Calculated properties

When triclinic C₄₀H₂₄F₄N₂O₈Rh₂ (P1̄, No. 2) is calculated with r2SCAN+rVV10, the electric field gradient (EFG) V_zz at nitrogen nuclei is -6.67 ×10²¹ V/m², the quadrupole asymmetry parameter for nitrogen is 0.21, the magnitude of C_Q(N) is 3.30 MHz, the position of the highest-frequency peak in the nitrogen NQR spectrum is 2.65 MHz, the electric field gradient (EFG) V_zz at rhodium nuclei is -9.04 ×10²¹ V/m² and the quadrupole asymmetry parameter for rhodium is 0.39.

When triclinic MnCr₃P₆Te₂O₂₄ (P1, No. 1) is calculated with r2SCAN+U, the effective mass of holes at an angle of 3° to [011̄] is 11 mₑ and the effective mass of holes at an angle of 10° to [111] is 42 mₑ.

When UNi4P2 (P42/mnm) is calculated with r2SCAN meta-GGA, the occupied P 3p band centre relative to E_F is -4.93 eV.

We ran r2SCAN+rVV10 on triclinic NaAg₂ICl₆ (P1, No. 1) and found that its electric field gradient (EFG) V_zz at sodium nuclei is -1.23 ×10²¹ V/m², its quadrupole asymmetry parameter for sodium is 0.48, its magnitude of C_Q(Na) is 3.10 MHz, its position of the highest-frequency peak in the sodium NQR spectrum is 1.61 MHz, its electric field gradient (EFG) V_zz at iodine nuclei is -171 ×10²¹ V/m² and its quadrupole asymmetry parameter for iodine is 0.08.

We ran r2SCAN meta-GGA on tetragonal Ti₄CuZn (P4/mmm, No. 123) and found that its imaginary part of the interband dielectric function at 0.5 eV is 42, its imaginary part of the interband dielectric function at 0.75 eV is 30, its imaginary part of the interband dielectric function at 1 eV is 39, its imaginary part of the interband dielectric function at 1.25 eV is 36, its imaginary part of the interband dielectric function at 1.5 eV is 28 and its imaginary part of the interband dielectric function at 2 eV is 29.

When cubic HfCr₂ (Fd3̄m, No. 227) is calculated with MS-B86bl, the ΔH_f is 0.0 eV atom⁻¹.

We ran r2SCAN+rVV10 on tetragonal AlPTe₄ (P4̄2c, No. 112) and found that its electron DOS mass m_de is 0.49 mₑ, its N_c at room temperature is 8.6e+18 per cm³, its E_CB2 − E_CB1 is 1.12 eV, its effective hole mass is 0.77 mₑ, its DOS effective mass m*_DOS (holes) is 1.1 mₑ and its hole effective density of states (Nv) at room temperature is 2.8e+19 per cm³.

When a cubic HfC(100) contact on tetragonal Cu₂HgSiTe₄(001) is calculated with r2SCAN+rVV10 with HSE06 band edges (remark: this method failed a lab check: a barrier's change between two metals on one substrate), the electron injection barrier is 0.41 eV and the hole injection barrier is 0.29 eV.

When monoclinic Sc₃ZrNi (C2/m, No. 12) is calculated with r2SCAN meta-GGA, the Curie point is 52 K, the magnetic transition temperature (MFA) is 71 K, the Curie–Weiss temperature is 70 K and the magnon band width is 172 meV.

When a titanium-on-tantalum substitution in monoclinic RbTaO₃ (Wyck. 4h, x/a = 0, y/b = 0.19, z/c = 0.5) is calculated with r2SCAN with HSE06 band edges, the emission linewidth at room temperature for electron capture by the 0 charge state is 0.78 eV.

We ran r2SCAN meta-GGA on cubic RbEuIrH₆ (F4̄3m, No. 216) and found that its electron DOS mass m_de is 1.0 mₑ, its N_c at room temperature is 2.7e+19 per cm³, its energy distance to the next-lowest conduction band with the same spin orientation is 1.39 eV, its absolute energy difference between the majority- and minority-spin conduction band edges is 0.17 eV, its separation of the two highest valence bands in the VBM spin channel is 0.00 eV and its energy distance to the opposite-spin VBM is 2.69 eV.

We ran r2SCAN meta-GGA on triclinic Ag₂PdSnF₈ (P1̄, No. 2) and found that its mean Bader atomic volume of silver is 19.6 Å^3, its mean Bader atomic volume of palladium is 19.7 Å^3, its mean Bader atomic volume of tin is 9.4 Å^3 and its mean Bader atomic volume of fluorine is 14.2 Å^3.

When C16H8O10V2 (I4122) is calculated with HSE06 hybrid DFT, the calculated E_g is 3.1 eV.

We ran optPBE-vdW on CaMgGe (P4/nmm) and found that its average volume per atom is 24 Å3/atom.

We ran r2SCAN+rVV10 with HSE06 band edges on the tellurium self-interstitial in cubic HgCd₃Te₄ (P4̄3m, No. 215) and found that its unpaired electron number in the q = +2 state is 0.00, its unpaired electron number in the q = +1 state is 1 and its unpaired electron number in the q = 0 state is 0.00.

We ran r2SCAN meta-GGA on orthorhombic YMg₂In₃(110) (Cmmm, No. 65) and found that its WF is 4.0 eV.

When orthorhombic PtGeSe (Pca2₁, No. 29) is calculated with r2SCAN meta-GGA, the phonon cut-off frequency ν_max is 276 1/cm, the highest LO phonon frequency at Γ is 276 1/cm, the arithmetic mean of the phonon frequencies is 177 1/cm, the Debye temp. (from avg. phonon frequency) is 340 K, the maximum phonon gap is 7 1/cm and the zero-point energy correction is 33.0 meV per atom.

When triclinic Er₂Au₅F₂₁ (P1̄, No. 2) is calculated with r2SCAN meta-GGA, the mean Bader atomic volume of erbium is 11.6 Å^3, the mean Bader atomic volume of gold is 18.3 Å^3 and the mean Bader atomic volume of fluorine is 13.6 Å^3.

When hexagonal NdPtIn (P6̄2m, No. 189) is calculated with r2SCAN meta-GGA (remark: 4f levels left out), the calculated E_g is 0.0 eV.

When AgHg2AsO4 (Pbam) is calculated with HSE06 hybrid DFT, the calculated E_g is 1.9 eV.

When tetragonal HfRuIr₂ (P4/mmm, No. 123) is calculated with r2SCAN meta-GGA, the ratio of absorption cross-section to particle volume for a small sphere suspended in water at wavelengths of 400 to 700 nm is 14 μm²/μm³ and the ratio of absorption cross-section to particle volume for a small sphere suspended in water at wavelengths of 700 to 1350 nm is 4.0 μm²/μm³.

We ran r2SCAN meta-GGA on orthorhombic Pd₂AgAu₃ (Fddd, No. 70) and found that its CIELAB lightness L* is 79, its a* (CIELAB colour) is 1, its CIELAB b* is 4 and its chroma in the CIE L*a*b* colour space is 4.

When orthorhombic Ti₂SiGe (Pmmm, No. 47) is calculated with LAK, the calculated E_g is 0.0 eV.

When cubic TaVW₂ (Fm3̄m, No. 225) is calculated with r2SCAN meta-GGA, the average volume per atom is 16 Å3/atom.

When positive charge carriers (holes) in hexagonal Pr(OH)₃ (P6₃/m, No. 176) is calculated with HSE06 hybrid DFT, the maximum PF/τ at room temperature is 5.0 ×10¹⁰ W/(m K² s), the maximum PF/τ at 600 K is 16 ×10¹⁰ W/(m K² s) and the maximum PF/τ at 900 K is 26 ×10¹⁰ W/(m K² s).

We ran r2SCAN+rVV10 with HSE06 band edges on a cubic LaPd₃(110) contact on tetragonal Ca₂ZnN₂(001) (remark: this method failed a lab check: a barrier's change between two metals on one substrate) and found that its electron injection barrier is 0.48 eV and its hole injection barrier is 1.12 eV.

When a-Zr₀.₇₃Si₀.₂₇O₂ is calculated with r2SCAN+rVV10 (remark: a learned potential made the glass), the ρ is 4.69 g cm⁻³.

When an aluminum-on-silicon substitution in pabstite (BaSnSi₃O₉) is calculated with r2SCAN with HSE06 band edges (remark: further charges may be stable), the (0/1-) level relative to the valence band maximum is 1.94 eV and the (0/1-) level's depth below the conduction band minimum is 3.86 eV.

When tetragonal MnSnO₄ (I4₁md, No. 109) is calculated with r2SCAN meta-GGA, the B_0 is 222 GPa.

We ran r2SCAN meta-GGA on tetragonal Mg₂SiO₄ (I4̄2d, No. 122) and found that its electric field gradient (EFG) V_zz at magnesium nuclei is -1.74 ×10²¹ V/m², its quadrupole asymmetry parameter for magnesium is 0.31, its magnitude of C_Q(Mg) is 8.36 MHz, its position of the highest-frequency peak in the magnesium NQR spectrum is 2.46 MHz, its electric field gradient (EFG) V_zz at silicon nuclei is 1.05 ×10²¹ V/m² and its quadrupole asymmetry parameter for silicon is 0.00. When Mg2SiO4 (Pnma) is measured, the quadrupole coupling is 4.996 MHz (for Mg, for ²⁵Mg, the larger of two sites' couplings, by nuclear magnetic resonance, on a single crystal).

We ran r2SCAN meta-GGA on tetragonal Ni₅ZnIn₂N₂(213) (I4/mmm, No. 139) (without spin polarization) and found that its surface energy γ is 0.7 J/m².

When monoclinic C₁₈H₂₀ (P2₁/c, No. 14) is calculated with r2SCAN+rVV10, the energy above the convex hull is 102 meV per atom, the E_coh is 4.95 eV atom⁻¹ and the mass density is 1.26 g cm⁻³.